Simulation summary

r2SCAN+rVV10 predicts that orthorhombic RbK2Se3 (space group Amm2) has a volumetric mass density of 3.14 g/cm³, an energy relative to competing phases of 5 meV per atom and a cohesive energy E_c of 2.90 eV atom⁻¹.
PBE+D3(BJ) predicts that a sheet of monoclinic YBr3 (space group C2/m) (3 ML) has a cleaving energy of 0.18 J m⁻².
r2SCAN gives dolomite CaMg(CO3)2 (space group R-3) a magnetization M of 0.00 μ_B/atom.
PBEsol+DMFT at 600 K with a fixed double counting, paramagnetic predicts that orthorhombic ZrTi2Cr3Ge3 (space group Amm2) (double counting: fixed, kelvin: 600) has a charge gap of the paramagnetic DMFT solution of 0.0 eV, a mass renormalisation factor within DMFT of 3.3, a Sommerfeld coefficient γ per formula unit from DMFT of 148.2 mJ/(mol K²), a local magnetic moment at long times in dynamical mean-field theory of 2.0 μ_B and a DMFT instantaneous local magnetic moment of 2.80 μ_B.
r2SCAN+rVV10 gives tetragonal Hf2Pd (space group I4/mmm) a volume per atom of 19.0 Å^3/atom. Measurements on it find a volume of 19.48 Å³/atom (diffraction).
PET-OMAD-S+D3(BJ) (machine-learned potential) predicts that a sheet of W3S4Se2 (space group Cm) (1 layer) has a cleaving energy of 0.91 J m⁻².
HSEsol gives tetragonal K2AsBr5 (space group I4mm) an E_form of -1.17 eV atom⁻¹.
r2SCAN+D4 predicts that orthorhombic CS2 (space group Cmce) has a magnetization M of 0.00 μ_B/atom.
r2SCAN gives TiCrB2 (space group Amm2) a bulk modulus K of 262 GPa.
PBEsol predicts that tetragonal WMoCuAl5 (space group P4/mmm) (remark: doubtful) has an e-ph resistivity at 300 K (I ∥ ab) of 31.72 μΩ·cm, a phonon-limited electrical resistivity ρ_c at 300 K of 16.32 μΩ·cm, a λ_ep of 0.115 and a mean free path l_e of conduction electrons at 300 K of 28.06 nm.
PBE+D3(BJ) predicts that a sheet of rhombohedral Sb2Se3 (space group R-3m) (3 layers) has a cleaving energy of 0.42 J m⁻².
r2SCAN gives tetragonal Hf2GeAs3 (space group P-4m2) a magnetization M of 0.00 μ_B/atom.
PBEsol0 gives In3AlP2As2 (space group C2) a calculated E_g^dir of 1.849 eV.
r2SCAN predicts that rhombohedral V5InC4 (space group R-3m) has a volumetric mass density of 6.51 g/cm³, an energy relative to competing phases of 81 meV per atom, a cohesive energy E_c of 6.13 eV atom⁻¹ and a density of states at the Fermi energy of 0.57 per eV per atom.
r2SCAN gives monoclinic Tl2Ti2O5 (space group C2/m) a highest hole effective mass in any crystal direction of 4.78 m₀, an energy separation between the highest and second-highest valence bands at the VBM k-point of 0.17 eV, a smallest splitting between the lowest and next conduction bands near the conduction band minimum of 0.78 eV and a minimum VB1–VB2 splitting over states near the VBM of 0.00 eV.
r2SCAN+U predicts that orthorhombic MnTiF7 (space group Imma) has a transport spin polarization for the optimal current direction of 0.0 %, a maximum altermagnetic splitting ΔE_max of 0.00 eV, a mean altermagnetic spin-splitting energy ⟨ΔE⟩ of 0.000 eV and an E(lowest non-altermagnetic order) − E(lowest altermagnetic order) of -4.6 meV per magnetic atom.
PBEsol gives LiNO3 (space group R-3c) a static dielectric constant ε_0 of 7.0.
r2SCAN+U predicts that Zn2Ni7O10 (space group C2/m) has a volume per atom of 9.5 Å^3/atom.
HSE06 predicts that rhombohedral Li5Ga2Al3O10 (space group R3m) has a calculated band-gap energy of 6.67 eV.
VASP (PBEsol with hybrid band edges) gives SnS, doped with 10^16.3 cm⁻³ Na, grown at 300 °C with anion share 1 (remark: an upper limit) a compensating charge density (log10 of the value in cm⁻³) of 12.
r2SCAN+rVV10 gives La3Co (space group Immm) a volumetric mass density of 6.26 g/cm³, an energy relative to competing phases of 86 meV per atom, a cohesive energy E_c of 4.37 eV atom⁻¹ and a density of states at the Fermi energy of 1.19 per eV per atom.
VASP (PBEsol with hybrid band edges) predicts that CdTe with 20% CdSe, doped with 10^17.3 cm⁻³ As, grown at 700 °C with anion share 0.1 (remark: in holes, at the solubility limit) has a log10 doping limit (cm⁻³) of 15.67.
r2SCAN+rVV10 gives rhombohedral HfGe2O6 (space group R3) an E_form of -2.43 eV atom⁻¹.
PET-OMat-S (machine-learned potential) predicts that As substituting for Sb in Sb2O5 (space group C2/c) (1 in 8) has a substitution energy of 1.27 eV.